Simulation summary

## ZnFeAlO4 (Imma)
r²SCAN+U results
single-axis rms displacement u_rms (Zn, 298 K): 0.069 angstrom
single-axis rms displacement u_rms (Fe, 298 K): 0.063 angstrom
single-axis rms displacement u_rms (Al, 298 K): 0.061 angstrom
single-axis rms displacement u_rms (O, 298 K): 0.066 angstrom

## BiCuS (P1, no. 1), hole carriers
r²SCAN+SOC results
remark: The undoped crystal's own electrons and holes change the coefficient by 10 μV/K or more up to 10²¹ per cm³ at 300 K, up to 10²¹ at 600 K and up to 10²¹ at 900 K, and the second set's often at heavier doping and lower temperature too. Those values, of which some even have their sign reversed, hang on the overlap, and on giving electrons and holes the same relaxation time. r2SCAN can close a real gap. HSE06 gives these bands no gap
Seebeck coefficient (1e+18 cm⁻³ doping, 600 K): 2 μV K⁻¹
Seebeck coefficient (1e+19 cm⁻³ doping, 600 K): 2 μV K⁻¹
Seebeck coefficient (1e+20 cm⁻³ doping, 600 K): 6 μV K⁻¹
Seebeck coefficient (1e+21 cm⁻³ doping, 600 K): 27 μV K⁻¹

## CdTe(100)/rhombohedral CuAlO2(01-12) interface
r²SCAN+rVV10 results
work per unit area to separate the interface into two free surfaces: 0.422 J m⁻²
shortest interatomic distance across the interface: 2.40 angstrom
interface dipole: 0.438 eV

## YCoBN (P4/nmm, no. 129)
r2SCAN meta-GGA results
reflectivity at 450 nm: 40 %
reflectivity at 550 nm: 39 %
reflectivity at 633 nm: 43 %
reflectivity at 650 nm: 43 %

## Tl3HgSe2 (C2/m, no. 12)
r²SCAN+rVV10 results
orbital-resolved DOS at EF for Tl 6s (eV⁻¹ per Tl atom): 0.096
orbital-resolved DOS at EF for Tl 6p (eV⁻¹ per Tl atom): 0.13
orbital-resolved DOS at EF for Hg 5d (eV⁻¹ per Hg atom): 0.009
orbital-resolved DOS at EF for Se 4p (eV⁻¹ per Se atom): 0.32

## Cu2ZnSnS4 (P-42m)
r2SCAN meta-GGA results
first moment of the normalized phonon density of states: 198 cm^-1
Debye characteristic temperature from the first moment of the phonon spectrum: 379 K
max. phononic bandgap width: 69 cm^-1
zero-point energy: 36.8 meV/atom
mass-specific isochoric heat capacity at 298 K: 0.414 J/g·K
measured: Cu2ZnSnS4 (I-4): Debye temperature = 302 K (single crystal, calorimetric, heat capacity below 7 K)

## MnMgC2O6 (R-3, no. 148)
DFT (PBEsol) results
wavenumber of the lowest-lying optical phonon at the Brillouin zone centre (negative if imaginary): 171.0 cm^-1

## dithallium telluride (P-3m1, no. 164)
HSE06+D3 results
calculated minimum direct band gap: 0.96 eV
mass density: 8.94 g/cm^3
decomposition energy ΔEd (compound minus competing phases): 9 meV/atom